Calculated properties

When Sc$_{6}$Ni$_{5}$Ge [Immm, orthorhombic] is calculated with r2SCAN, the λ$_{dip}$ (reflectance) is 600 nm and the R at the reflectance dip is 33 %.
When titanium diantimonide [I4/mcm, tetragonal] is calculated with r2SCAN, the B$_{0}$ is 94 GPa. When TiSb2 (I4/mcm) is measured, the bulk modulus is 91 GPa (CuAl2-type, resonant ultrasound spectroscopy).
When a BaO(100)/Ga$_{2}$AsP(100) [zincblende (110)] stack, coincidence cell 2 is calculated with r2SCAN+rVV10, the work of separation per unit area is 0.849 J m⁻², the d$_{min}$ (film–substrate) is 1.89 Å and the interface dipole potential step ΔV is -2.87 eV.
When C5H11NNiO7S [P21] is calculated with r2SCAN+rVV10, the magnetic moment per atom is 0.00 Bohr magnetons per atom.
When a missing Se atom (VSe) in Sr$_{4}$SeS$_{3}$ [C2/m, monoclinic] (under the most favorable growth conditions for the defect) is calculated with r2SCAN+rVV10 with HSE06 band edges (remark: further charges may be stable), the charge-state +2 formation energy (E$_{F}$ at the VB maximum) is -3.79 eV, the charge-state +1 formation energy (E$_{F}$ at the VB maximum) is -2.30 eV and the charge-state 0 formation energy (E$_{F}$ at the VB maximum) is 0.46 eV.
We ran r2SCAN+U on AgMn(PO$_{4}$)$_{2}$ [P$\bar{1}$, triclinic] (remark: Some of its fitted couplings may be false, so none of these values can be relied on) and found that its Curie point is 127 K, its magnetic ordering temperature in the mean-field approximation is 171 K, its θ$_{CW}$ is 171 K and its magnon bandwidth is 80 meV.
When hafnium pentatelluride [Pmmn, orthorhombic] is calculated with vdW-DF3-opt2, the ρ is 6.56 g/cc, the energy above the lowest-energy combination of other phases is 17 meV/atom and the electronic DOS g(E$_{F}$) is 0.05 per eV per atom. Experimentally, HfTe5 (Cmcm) has a density of 6.858 g/cm³ (X-ray lattice constants).
When a neutral missing Si atom (VSi) in HfGeSi$_{2}$O$_{8}$ [Immm, orthorhombic] (48-site supercell) is calculated with HSE06 (remark: doubtful), the total spin moment per cell is 4 μB.
We ran r2SCAN+rVV10 shifted to the HSE06 gap on K$_{2}$PtAs$_{2}$Se$_{6}$ [P$\bar{3}$, trigonal] and found that its ordinary-ray index of refraction at a wavelength of 589 nm is 3.74 and its index of refraction for c-polarized light (589 nm) is 2.88.
When AgSc$_{5}$Te$_{8}$ [F$\bar{4}$3m, cubic] is calculated with r2SCAN+rVV10, the electric field gradient V$_{zz}$ at Ag is 0.00 ×10²¹ V/m².
When Sr$_{3}$UN$_{4}$ [P2/c, monoclinic] is calculated with r2SCAN, the mean Sr Bader volume is 17.8 Å3, the mean U Bader volume is 15.8 Å3 and the mean N Bader volume is 17.2 Å3.
When ScZrSb2 [I41/amd] is calculated with r2SCAN+rVV10, the avg. Bader charge (Sc) is 1.55 e, the avg. Bader charge (Zr) is 1.53 e and the avg. Bader charge (Sb) is -1.54 e.
When SrGaAl$_{3}$ [I4mm, tetragonal] is calculated with r2SCAN, the bare plasma frequency ω$_{pl}$ is 4.17 eV, the √⟨v_F²⟩ is 7.43 ×10⁵ m/s, the interconnect figure of merit ρλ is 22.4 ×10⁻¹⁶ Ω m², the lowest free-carrier plasma energy is 2.54 eV, the largest intraband plasma frequency is 4.78 eV and the best-axis ρλ is 17.8 ×10⁻¹⁶ Ω m².
When NbNiAuAl [P4mm] is calculated with r2SCAN, the color coordinate L* is 76, the CIE 1976 a* coordinate is -1, the colour coordinate b* is 5 and the CIELAB chroma C* is 5.
We ran r2SCAN on BaCo$_{2}$Sn$_{2}$ [I4/mmm, tetragonal] (at the lattice parameters of BaIr$_{2}$Sn$_{2}$) and found that its lowest optical phonon frequency at Γ (imaginary shown as negative) is -59.89 1/cm.
When Ca$_{2}$MnBiO$_{6}$ [C2/m, monoclinic] (ε_[010] = -0.8%, uniaxial) is calculated with r2SCAN, the maximum first-shell bond length around oxygen is 1.946 Å and the average strain perpendicular to the loading direction is 0.200 %.
When Zn$_{3}$GaAlSe$_{6}$ [R3, rhombohedral] (temp. 600 K) is calculated with r2SCAN, the phonon frequency below which 50% of the heat is carried for a grain size of 100 nm is 41 1/cm and the phonon frequency below which 90% of the heat is carried for a grain size of 100 nm is 73 1/cm.
We ran r2SCAN on Sr$_{5}$Mn$_{2}$N$_{6}$ [C2/c, monoclinic] and found that its bulk-to-shear modulus ratio is 1.99, its longitudinal speed of sound is 5.32 km/s, its transverse sound velocity is 2.92 km/s, its average sound velocity is 3.26 km/s, its Θ$_{D}$ is 377 K and its minimum lattice thermal conductivity κ$_{min}$ is 0.94 W/m·K.
When electrons in Ag2HgSnSe2S2 [Fmm2] is calculated with HSE06 + SOC, the maximum power factor divided by relaxation time at 300 K is 1.1 ×10¹⁰ W/(m K² s), the maximum power factor divided by relaxation time at 600 K is 3.2 ×10¹⁰ W/(m K² s) and the maximum power factor divided by relaxation time at 900 K is 6.0 ×10¹⁰ W/(m K² s).
When AgPtAu$_{6}$ [I4/mmm, tetragonal] is calculated with PBEsol, the mean atomic volume is 16.6 Å³/atom.
We ran r2SCAN on Ca2PtIn6 [P-3m1] and found that its interband imaginary permittivity ε″ at 3 eV is 13 and its interband imaginary permittivity ε″ at 5 eV is 4.9.
We ran r2SCAN+U on CaCrO3 [C2/c] and found that its distance to the convex hull is 56 meV/atom and its ρ is 4.44 g/cc.
When Sc$_{6}$GeSb$_{2}$Se$_{3}$ [C2/m, monoclinic] is calculated with r2SCAN, the interband imaginary permittivity ε″ at 3 eV is 10 and the interband imaginary permittivity ε″ at 5 eV is 7.9.
We ran OFR2 on L10 iron palladium and found that its ρ is 10.09 g/cc and its electronic DOS g(E$_{F}$) is 0.61 per eV per atom.
We ran r2SCAN on Sr$_{3}$Zn$_{3}$BiAs$_{2}$H$_{3}$ [R3, rhombohedral] (under 7.5 GPa) (remark: without LO-TO splitting) and found that its maximum zone-center phonon frequency (no LO-TO splitting) is 1338 1/cm.
When Li$_{2}$TlSbBr$_{6}$ [R$\bar{3}$, rhombohedral] is calculated with r2SCAN+rVV10, the number of 6s electrons per thallium atom in filled states is 2.0, the Tl 6s-band center vs. VBM (occupied states) is -4.13 eV, the number of 6p electrons per thallium atom in filled states is 0.8, the number of 5s electrons per antimony atom in filled states is 2.0, the Sb 5s-band center vs. VBM (occupied states) is -7.89 eV and the number of 5p electrons per antimony atom in filled states is 2.1.
When HHgOF [Pnma, orthorhombic] is calculated with TPSS, the hole effective mass (harmonic mean over directions) is 1.453 m_0.
When ScAg$_{4}$Al [F$\bar{4}$3m, cubic] (at the lattice parameters of ScCu$_{4}$Al) is calculated with PBEsol, the lowest optical phonon frequency at Γ (imaginary shown as negative) is -107.2 1/cm.
We ran r2SCAN on Hf$_{3}$Ni$_{5}$ [Cmcm, orthorhombic] and found that its electronic DOS at the Fermi energy is 0.63 per eV per atom.
We ran r2SCAN on Y2Ag5Zn5 [Pmmm] (remark: metallic, and in good metals electrons carry most of the heat) and found that its bulk-to-shear modulus ratio is 2.44, its longitudinal speed of sound is 4.30 km/s, its transverse sound velocity is 2.21 km/s, its average sound velocity is 2.48 km/s, its Θ$_{D}$ is 280 K and its minimum lattice thermal conductivity κ$_{min}$ is 0.70 W/m·K.
When a neutral missing Pd atom (VPd) in PtPdSi [P4/nmm, tetragonal] (24-site supercell) is calculated with optB88-vdW, the average DOS within approximately ±0.4 eV of the Fermi level is 0.225 states/eV per atom.
When hydrogen in an interstitial position (H_{i}) in mercury beryllium telluride (HgBeTe2) [I-42d] is calculated with r2SCAN+rVV10 with HSE06 band edges, the zero-phonon line for hole capture in charge state 0 is 1.38 eV, the E$_{rel}$ (h⁺ capture at q = 0) is 0.42 eV, the average vibrational quantum for hole capture by a center of charge 0 is 113 meV, the crossing-point barrier for nonradiative multiphonon hole capture by the center in charge state 0 is 0.55 eV, the vertical emission energy for radiative hole capture by the 0 state is 0.96 eV and the PL band width W(300 K) for hole capture by the 0 state is 0.52 eV.